First-principles data

* 2H-AgGaO2 (P63/mmc): r²SCAN electron mass m* in the basal (ab) plane 0.48 m0, me*[001] 0.24 m0
* CdSiO3 (Pmma): rev-vdW-DF2 mean atomic volume 12.9 Å^3/atom; vs experiment: CdSiO3 (P21/c): volume 12.62 Å³/atom (293 K, diffraction)
* LaNiPtSn2 (P4/nmm): r²SCAN bandwidth of hyperbolic dispersion 0.00 eV, average interband contribution to Im(ε) in the 800–2500 nm range 26
* tetragonal CuInI2 (No. 122), (213) surface: r²SCAN+rVV10 surface energy per unit area 0.19 J/m^2
* monoclinic Ag3PuF8 (No. 12): r²SCAN+U net magnetic moment μ 0.25 Bohr magnetons per atom
* 2H-molybdenum disulfide (No. 194), W atom occupying a Mo lattice site complexed with a C atom occupying a S lattice site: HSE06 binding energy (positive if bound) for C_S^× + W_Mo^× ⇌ (C_S-W_Mo)^× 0.01 eV, binding energy (positive if bound) for C_S′ + W_Mo^× ⇌ (C_S-W_Mo)′ 0.00 eV
* orthorhombic Sc4P3S (No. 65): r²SCAN+rVV10 bulk modulus B 106 GPa
* Mn2CoAl (F-43m), Li substituting for Al, 1 in 8: PBEsol+DMFT maximum PM-phase persistent d-shell moment 3.458 μ_B, largest instantaneous d-electron local moment 3.637 μ_B
* tetragonal Pd2CuGa (No. 123), +0.8% biaxial strain in the (001) plane: PBEsol mean atomic volume 13.6 Å^3/atom
* cubic Sc6Mg2CS (No. 225): r²SCAN free-carrier plasma energy without interband screening 1.53 eV, energy of the lowest plasmon mode 12.99 eV, total solar absorptance of an opaque surface 53 %, luminous transmittance of a 10 nm thick film 28 %, average interband contribution to Im(ε) in the 800–2500 nm range 20
* orthorhombic calcium stannate (No. 62): r²SCAN shifted to the HSE06 gap index of refraction along a at a wavelength of 589 nm 1.95, refractive index along the b axis at 589 nm 1.95, index of refraction for c-polarized light (589 nm) 1.96
* SnGeSi2 (P-1): r²SCAN mean atomic volume 24.4 Å^3/atom
* monoclinic Ti8BiSb2 (No. 12): r²SCAN Ti 3d PDOS at EF (states/eV/Ti atom) 0.67, Bi 6s PDOS at EF (states/eV/Bi atom) 0.005, Bi 6p PDOS at EF (states/eV/Bi atom) 0.062, Sb 5s PDOS at EF (states/eV/Sb atom) 0.009, Sb 5p PDOS at EF (states/eV/Sb atom) 0.086
* BaAgW2O8 (P-1): r²SCAN bulk modulus B 64 GPa
* tetragonal BaCdO2 (No. 123): MACE-MPA-0 (machine-learned potential) enthalpy of formation -1.70 eV per atom
* PdSCl4 (C2/c): r²SCAN+rVV10 enthalpy of formation -0.38 eV per atom